First-principles data

GW (G₀W₀@r²SCAN) gives tetragonal MgNiO$_{2}$ (P4/mmm) a calculated electronic band gap of 4.1 eV. Experimentally, CuPS3 (P42/mnm) has a band gap of 2.2 eV (298 K, UV-vis diffuse reflectance). DD-RSH-CAM gives CuPS3 (P42/mnm) a calculated direct gap E$_{g}$,dir of 2.959 eV. DFT (r2SCAN) gives NaNb6O15F (Amm2) a calculated electronic band gap of 2.1 eV. DFT (r2SCAN) gives tetragonal SrAg$_{2}$Ga$_{2}$ (I4/mmm) a DOS at the Fermi level of 0.43 per eV per atom. r²SCAN+rVV10 predicts that triclinic C$_{10}$H$_{9}$IO$_{2}$S (P-1) has an E$_{f}$ of -0.1 eV per atom. When C5H9N3 (P212121) is measured, the volume is 8.46 Å³/atom (120 K, diffraction). r²SCAN+rVV10 gives C5H9N3 (P212121) a mean atomic volume of 8 Å³ per atom. HSE06 + SOC gives holes in tetragonal Nb$_{2}$FePtSn$_{2}$ (I-42d) a 900 K Seebeck coefficient when doped to 1e+18 carriers per cubic centimeter of 445 μV/K, a 900 K Seebeck coefficient when doped to 1e+19 carriers per cubic centimeter of 579 μV/K, a 900 K Seebeck coefficient when doped to 1e+20 carriers per cubic centimeter of 387 μV/K and a 900 K Seebeck coefficient when doped to 1e+21 carriers per cubic centimeter of 197 μV/K. DFT (r2SCAN) predicts that trigonal SrCuAtO$_{6}$ (P312) has an energy above hull (E$_{hull}$) of 108 meV/atom, a D$_{calc}$ of 5.87 g cm⁻³ and a ΔE$_{f}$ with SOC of -0.941 eV per atom. DFT (r2SCAN) predicts that ZnSn3O7 (P-1) has a bulk modulus B$_{0}$ of 180 GPa. r²SCAN+rVV10 gives the (001) surface of orthorhombic TaTe$_{5}$ (Cmcm) (Te termination above Te and TaTe) a specific surface energy of 0.2 J m-2. hybrid DFT (HSE06) predicts that tetragonal MoPtO$_{4}$ (I4$_{1}$md) (fixed MnPtO$_{4}$ cell) (remark: doubtful) has a calculated direct gap E$_{g}$,dir of 0.864 eV. WC predicts that Sr2AgSb (Fm-3m) (remark: doubtful: the gap is so narrow that the bands may be crossed or inverted) has a calculated direct gap E$_{g}$,dir of 0.198 eV. r²SCAN+rVV10 gives a-Ge–Si–Se–S (41 at.% Ge, 25 at.% Si, 29 at.% Se and 5 at.% S) (remark: a learned potential made the glass) an average Ge Born effective charge Z* of 0.74 e, an average S Born effective charge Z* of -1.95 e, an average Se Born effective charge Z* of -1.83 e and an average Si Born effective charge Z* of 1.26 e. hybrid DFT (HSE06) gives the (101) surface of tetragonal Nb$_{2}$Cu (I4/mcm) (thickness t = 13.3 Å) (remark: doubtful: it includes the strain energy of another functional's geometry) a specific surface energy of 2.4 J m-2. DFT (r2SCAN) gives hexagonal La$_{2}$IrAl$_{3}$ (P6$_{3}$/mmc) a μ$_{0M}$ of 0.024 T and a spin polarization at E$_{F}$ of 47 %. r²SCAN + SOC gives orthorhombic AgPSe (Pnma) (remark: The undoped crystal's own electrons and holes change the coefficient by 10 μV/K or more up to 10²⁰ per cm³ at 300 K, up to 10²⁰ at 600 K and up to 10²¹ at 900 K, and the second set's often at heavier doping and lower temperature too. Those values, of which some even have their sign reversed, hang on the overlap, and on giving electrons and holes the same relaxation time. r2SCAN can close a real gap) a thermoelectric power of the undoped crystal parallel to the a axis at 300 K of 27 μV/K, a thermoelectric power of the undoped crystal parallel to the a axis at 600 K of 60 μV/K, a thermoelectric power of the undoped crystal parallel to the a axis at 900 K of 76 μV/K, a thermopower S (undoped, b direction, 300 K) of -40 μV/K, a thermopower S (undoped, b direction, 600 K) of -51 μV/K and a thermopower S (undoped, b direction, 900 K) of -50 μV/K. r²SCAN+U gives monoclinic FeRuO$_{4}$ (P2$_{1}$/c) (calculated at 300 K) a phonon thermal conductivity of 16 W/mK, a κ$_{lat}$ without phonon-isotope scattering of 17 W/mK, a lattice thermal conductivity κ$_{L}$ for 100 nm grains of 9.8 W/mK, a lattice component of thermal diffusivity of 5.6 mm²/s, a C$_{V}$ per unit volume of 2.94 MJ/(m³ K) and a heat-capacity-weighted anharmonic phonon linewidth as a percentage of frequency of 1.7. DD-RSH-CAM gives the Ca vacancy in monoclinic Ca$_{5}$(BO$_{3}$)$_{3}$F (Cm) (site 4b, x/a = 0.11, y/b = 0.38, z/c = 0.29) (remark: further charges may be stable) an E(2+/1+) - E$_{VBM}$ of 1.59 eV, an E$_{CBM}$ - E(2+/1+) of 6.76 eV, an E(1+/2-) - E$_{VBM}$ of 2.84 eV and an E$_{CBM}$ - E(1+/2-) of 5.52 eV. PET-OMAD-S (machine-learned potential) predicts that monoclinic ordered Cu$_{2}$Zn$_{0.5}$Hg$_{0.5}$SnSe$_{3}$Te (Cm) (+1.5% [010] uniaxial strain) has a strain energy E$_{s}$ of 0.893 meV/atom and a uniaxial stress (tension positive) of 0.780 GPa. DFT (r2SCAN) predicts that monoclinic Pb$_{8}$Ti$_{8}$O$_{23}$ (Pm) has a D$_{calc}$ of 7.61 g cm⁻³, a formation energy ΔE$_{cp}$ relative to the most competing phases of 68 meV/atom and a cohesive energy of the solid of 5.69 eV per atom. r²SCAN+rVV10 predicts that cubic carbon(110) with a cubic platinum(111) overlayer, coincidence cell 3 has a minimum distance across the interface d$_{min}$ of 2.06 angstrom. DFT (r2SCAN) gives monoclinic K$_{2}$SbB$_{3}$O$_{8}$ (P2$_{1}$/c) (calculated at 600 K) a cubic anharmonic force as a percentage of the harmonic force at classical thermal displacements of 19, a four-phonon percentage of the total scattering rate of heat-carrying phonons of 33 and a percentage contribution of tunneling to thermal conductivity of 63. hybrid DFT (HSE06) gives L12 ScAl3 (Pm-3m) a calculated electronic band gap of 0.0 eV. DFT (r2SCAN) predicts that CaCuO2 (P4/mmm) (remark: The state that began with all its spins parallel has lost its moments, and lies 39 meV per spin above this order in r2SCAN, which is far less than parallel spins do in the model. So its spins don't follow the model, and none of these values can be relied on) has a Néel point of 246 K, a magnetic ordering temperature in the mean-field approximation of 390 K, a Weiss temperature of -364 K, a magnon band width of 597 meV, a spin-wave velocity v$_{sw}$ (maximum) of 170 km/s and a magnon velocity (minimum) of 38 km/s. DFT (r2SCAN) gives NbVNi2 (Imma) an E$_{f}$ of -0.1 eV per atom. r²SCAN+rVV10 gives C8H13NO3S (P21) a first-neighbor distance r(C–H) of 1.08 angstrom, a first-neighbor distance r(O–S) of 1.44 angstrom, a first-neighbor distance r(C–O) of 1.46 angstrom and a first-neighbor distance r(C–N) of 1.48 angstrom. DFT (r2SCAN) gives tetragonal Hf$_{3}$Rh$_{2}$Pd$_{5}$Ag$_{10}$ (P4/mmm) a r2SCAN electron-phonon resistivity at 300 K in the lowest-resistivity direction of 15.38 μΩ-cm, a maximum-to-minimum directional resistivity ratio from the r²SCAN functional of 5.43, a ρ$_{ph}$(77 K) from Ziman's formula with r2SCAN of 3.94 μΩ-cm, a r2SCAN phonon-limited TCR at 300 K of 0.350 % per K, a Drude relaxation time at 300 K (r2SCAN) of 19.5 fs and a r2SCAN plasma frequency of 3.44 eV. DFT (r2SCAN) predicts that Zr5Ru4Al (P4/mmm) has a mean atomic volume of 18 Å³ per atom. DFT (r2SCAN) predicts that the (01-15) surface of rhombohedral V$_{2}$Fe$_{3}$Ge$_{2}$ (R3m) (Ge termination above Fe and V) has a WF of 4.7 eV. DFT (r2SCAN) predicts that Cd on H-terminated diamond(110) has an interfacial energy γ of -0.57 J m-2. hybrid DFT (HSE06) predicts that Na3Cd2FeO6 (C2/m) has a calculated smallest direct band-gap energy E$_{g}$,dir of 1.97 eV. r²SCAN+rVV10 gives rhombohedral La$_{2}$FeCo (R3m) a number of electrons in occupied 5d states per La atom of 2.3, a mean energy of the filled lanthanum 5d states measured from the Fermi level of -1.62 eV, a number of electrons in occupied 4f states per La atom of 0.2, a mean energy of the filled lanthanum 4f states measured from the Fermi level of -1.40 eV, a number of electrons in occupied 3d states per Fe atom of 6.7 and a mean energy of the filled iron 3d states measured from the Fermi level of -2.38 eV.